Calculated properties

We ran DFT-r2SCAN on Th3MnSb4N2 (space group P4mm, No. 99) and found that its volume is 24.7 Å³/atom. When MgSnP2 (space group I-42d) is calculated with DFT-PBE, the volume is 25.6 Å³/atom. When Hf2TiCN2 (space group P-3m1, No. 164) is calculated with DFT (LDA), the volume is 10.8 Å³/atom. We ran DFT-r2SCAN on Hf3PdH2 (space group Pmmm) and found that its volume is 14.2 Å³/atom. We ran PBEsol+D3(BJ) on SnGeO4 (space group I41md, No. 109) and found that its volume is 11.0 Å³/atom. When B1 PbTe is calculated with PET-OMat-S (machine-learned potential), the volume is 35.5 Å³/atom. As measured, it has a volume of 33.60 Å³/atom (diffraction). When BaGa2Te4 (space group Cccm, No. 66) is calculated with DFT-r2SCAN, the volume is 36.0 Å³/atom. We ran DFT-PBE on Li2BeBr4 (space group I-42m) and found that its volume is 27.3 Å³/atom. When RbLiMoO4 (space group Cc, No. 9) is calculated with r2SCANh, the volume is 18.3 Å³/atom. We ran DFT-PBEsol on BaZn2P2 (space group P-3m1) and found that its volume is 21.4 Å³/atom. Measurements on BaZn2P2 (I4/mmm) find a volume of 21.37 Å³/atom (diffraction). When SrNb3O6 (space group Immm, No. 71) is calculated with DFT-r2SCAN, the volume is 12.6 Å³/atom. When RuTcI6 (space group P-31m, No. 162) is calculated with r2SCAN+rVV10, the volume is 34.1 Å³/atom.